Calculated properties

When unstrained ZnS (P63mc) is measured, the volume is 19.81 Å³/atom (diffraction). Calculations on wurtzite zinc sulfide (space group #186) (+1.6% biaxial strain parallel to (0001)) with PBE yield a volume per atom of 20.7 Å^3/atom.